TeO3 in No. 182, at a temperature of 300 K / r²SCAN / median free path (heat carriers): 120 nm / median speed (heat carriers): 3.8 km/s / median lifetime (heat carriers): 26 ps
potassium niobium oxide KNbO3 in No. 221 / r2SCANh / bulk modulus: 203 GPa [expt.: KNbO3 (Amm2): bulk modulus 142 GPa (high-pressure X-ray diffraction)]